First-principles data

K-Au-Sn compound K3AuSn4 (Pmmn) by r2SCAN => molar heat capacity at constant volume at 50 K 117.6 J/(mol K), molar heat capacity at constant volume at 100 K 170.4 J/(mol K), molar heat capacity at constant volume at 200 K 191.2 J/(mol K), molar heat capacity at constant volume at 298 K 196.0 J/(mol K), molar heat capacity at constant volume at 600 K 198.4 J/(mol K), molar heat capacity at constant volume at 1000 K 199.2 J/(mol K)
copper zinc silicide (Cu6Zn8Si) (R-3) by r2SCAN => energy above the ground-state hull 70 meV per atom, energy of cohesion 2.70 eV atom⁻¹, total density of states (TDOS) at E_F 0.25 per eV per atom, γ_bare 8.7 mJ/(mol K²), ρ 7.38 g/cm³
NiPt6Zn5 (Immm) by r2SCAN => energy above the ground-state hull 6 meV per atom, energy of cohesion 4.38 eV atom⁻¹, total density of states (TDOS) at E_F 0.33 per eV per atom, γ_bare 9.4 mJ/(mol K²), ρ 15.39 g/cm³, formation energy per atom including spin-orbit coupling -0.513 eV atom⁻¹
platinum tin antimonide (Pt3SnSb5) (P2/m) by r2SCAN => energy above the ground-state hull 0.0 meV per atom, energy of cohesion 4.19 eV atom⁻¹, total density of states (TDOS) at E_F 0.22 per eV per atom, γ_bare 4.59 mJ/(mol K²), ρ 10.21 g/cm³, formation energy per atom including spin-orbit coupling -0.511 eV atom⁻¹
Pd3C (P6322) by PBEsol+DMFT => Sommerfeld constant 3.568 mJ/(mol K²)
Ba-Cu-Ga-Sn compound Ba2CuGa3Sn4 (P-4m2) by r2SCAN => energy above the ground-state hull 61 meV per atom, energy of cohesion 3.36 eV atom⁻¹, total density of states (TDOS) at E_F 0.33 per eV per atom, γ_bare 7.8 mJ/(mol K²), ρ 6.46 g/cm³, formation energy per atom including spin-orbit coupling -0.403 eV atom⁻¹
L21 TaNi2Al by PBEsol+DMFT => Sommerfeld constant 5.504 mJ/(mol K²); vs experiment: Sommerfeld coefficient = 10.008 mJ/(mol K²) (Heusler)
strontium rhodium boride (Sr2Rh5B4) (Fmmm) by r2SCAN => molar heat capacity at constant volume at 50 K 50 J/(mol K), molar heat capacity at constant volume at 100 K 122 J/(mol K), molar heat capacity at constant volume at 200 K 198 J/(mol K), molar heat capacity at constant volume at 298 K 231 J/(mol K), molar heat capacity at constant volume at 600 K 262 J/(mol K), molar heat capacity at constant volume at 1000 K 270 J/(mol K)
zinc-blende AlAs (F-43m), at 6 GPa by PET-OMAD-S (machine-learned potential) => coefficient of linear expansion at 300 K averaged over the three principal axes 1.045 ppm/°C, mean Gruneisen parameter ⟨γ⟩ (300 K) 0.175, Cp (300 K) 43.32 J/(mol K), S(298.15 K) 55.34 J/(mol K); vs experiment: AlAs (F-43m) at ambient pressure: linear thermal expansion coefficient = 4.28 10⁻⁶/K (300 K, handbook value), Grüneisen parameter = 0.66 (high-temperature value, thermal expansion), heat capacity = 45.8 J/(mol K) (298.15 K); AlAs (cubic, F-43m) at ambient pressure: standard entropy = 60.2 J/(mol K) (298 K)
Sr5Ge5Si2 (C2/m) by r2SCAN => energy above the ground-state hull 92 meV per atom, energy of cohesion 3.66 eV atom⁻¹, total density of states (TDOS) at E_F 0.31 per eV per atom, γ_bare 8.8 mJ/(mol K²), ρ 4.44 g/cm³
MoVSe4 (Pmma) by PBEsol+DMFT => Sommerfeld constant 11.496 mJ/(mol K²)
TiF (R-3m), +2% biaxial strain in the (0001) plane by PBEsol+DMFT => Sommerfeld constant 0.850 mJ/(mol K²)
Zr-Cr-Al compound Zr2CrAl3 (P63/mmc) by r2SCAN => energy above the ground-state hull 9 meV per atom, energy of cohesion 4.75 eV atom⁻¹, total density of states (TDOS) at E_F 0.52 per eV per atom, γ_bare 7.38 mJ/(mol K²), ρ 4.93 g/cm³
HfTaWMo (Pm), on the lattice of TiTaWMo by PBEsol+DMFT => Sommerfeld constant 9.232 mJ/(mol K²)
brannerite-type zinc metavanadate (ZnV2O6) (C2/m) by r2SCAN, harmonic => upper-to-lower edge frequency ratio of the lowest phonon band gap (r2SCAN, 1 if no gap) 1, r2SCAN ZPE 74.0 meV per atom, phonon entropy at 298 K calculated with r2SCAN 171.0 J/(mol K)
yttrium zinc selenide (Y5Zn2Se2) (Cmce) by r2SCAN => energy above the ground-state hull 78 meV per atom, energy of cohesion 4.20 eV atom⁻¹, total density of states (TDOS) at E_F 0.69 per eV per atom, γ_bare 14.58 mJ/(mol K²), ρ 5.56 g/cm³
Pd6Ag3Ge (P21/m) by r2SCAN => energy above the ground-state hull 19 meV per atom, energy of cohesion 3.91 eV atom⁻¹, total density of states (TDOS) at E_F 0.38 per eV per atom, γ_bare 8.9 mJ/(mol K²), ρ 10.98 g/cm³
Li2BaBe4O6 (P4/ncc) by r2SCAN => molar heat capacity at constant volume at 50 K 20 J/(mol K), molar heat capacity at constant volume at 100 K 57 J/(mol K), molar heat capacity at constant volume at 200 K 143 J/(mol K), molar heat capacity at constant volume at 298 K 205 J/(mol K), molar heat capacity at constant volume at 600 K 283 J/(mol K), molar heat capacity at constant volume at 1000 K 308 J/(mol K)
ruthenium cobalt nickel germanide (RuCo2NiGe2) (P3m1) by PBEsol+DMFT => Sommerfeld constant 27.936 mJ/(mol K²)
a-Zr24.1Y13.6O49.9N12.5 by r2SCAN+rVV10 (remark: a learned potential made the glass) => vibrational entropy S_vib at 300 K 2.39 k_B per atom, ZPE 64.9 meV per atom
scandium cobalt boride (ScCo2B2) (I4/mmm) by PBEsol, quasi-harmonic to first order, at constant pressure, with the electrons' part, if any => constant-pressure heat capacity at 300 K calculated with PBEsol 99.5 J/(mol K)
scandium molybdenum silicide (Sc2Mo4Si5) (Ibam) by r2SCAN => energy above the ground-state hull 33 meV per atom, energy of cohesion 5.56 eV atom⁻¹, total density of states (TDOS) at E_F 0.46 per eV per atom, γ_bare 12.0 mJ/(mol K²), ρ 6.11 g/cm³
indium zirconium telluride (InZrTe) (P4/nmm) by r2SCAN => energy above the ground-state hull 55 meV per atom, energy of cohesion 4.15 eV atom⁻¹, total density of states (TDOS) at E_F 0.50 per eV per atom, γ_bare 3.51 mJ/(mol K²), ρ 7.59 g/cm³, formation energy per atom including spin-orbit coupling -0.693 eV atom⁻¹
Ca2SnO4 (Pbam) by a learned potential, harmonic, at constant volume, without any electrons' part, on a structure that the potential relaxed and DFT didn't => MLIP harmonic C_V(298 K) 136.5 J/(mol K)
a-Sb-Te (41 at.% Te, balance Sb) by r2SCAN+rVV10 (remark: a learned potential made the glass) => vibrational entropy S_vib at 300 K 6.03 k_B per atom, ZPE 17.1 meV per atom
potassium silver manganese chloride (K3Ag2MnCl8) (P-3m1) by r2SCAN+U+rVV10 => energy above the ground-state hull 92 meV per atom, total density of states (TDOS) at E_F 0.12 per eV per atom, γ_bare 4.1 mJ/(mol K²), ρ 2.94 g/cm³
TiSiO4 (Cmmm) by r2SCAN => coefficient of linear expansion at 300 K averaged over the three principal axes 4.974 ppm/°C, mean Gruneisen parameter ⟨γ⟩ (300 K) 1.325, Cp (300 K) 99.00 J/(mol K), S(298.15 K) 72.00 J/(mol K)
chromium manganese iron antimonide (CrMnFeSb) (F-43m) by r2SCAN => energy above the ground-state hull 185 meV per atom, energy of cohesion 3.41 eV atom⁻¹, total density of states (TDOS) at E_F 0.28 per eV per atom, γ_bare 2.68 mJ/(mol K²), ρ 8.05 g/cm³, formation energy per atom including spin-orbit coupling 0.071 eV atom⁻¹
Ca-Y-Ag compound CaY3Ag2 (Pmc21) by r2SCAN => energy above the ground-state hull 25 meV per atom, energy of cohesion 3.56 eV atom⁻¹, total density of states (TDOS) at E_F 0.89 per eV per atom, γ_bare 12.60 mJ/(mol K²), ρ 5.19 g/cm³
palladium selenide (Pd8Se) (P-62m) by r2SCAN => energy above the ground-state hull 122 meV per atom, energy of cohesion 3.90 eV atom⁻¹, total density of states (TDOS) at E_F 1.11 per eV per atom, γ_bare 23.49 mJ/(mol K²), ρ 11.18 g/cm³
tungsten molybdenum niobium oxide (WMo2NbO8) (P2/m), using the WMo2VO8 cell parameters by PBEsol+DMFT => Sommerfeld constant 22.50 mJ/(mol K²)
Ca-Ag-Au-Zn compound CaAgAuZn2 (Imm2) by r2SCAN => energy above the ground-state hull 66 meV per atom, energy of cohesion 2.63 eV atom⁻¹, total density of states (TDOS) at E_F 0.35 per eV per atom, γ_bare 4.15 mJ/(mol K²), ρ 7.93 g/cm³, formation energy per atom including spin-orbit coupling -0.369 eV atom⁻¹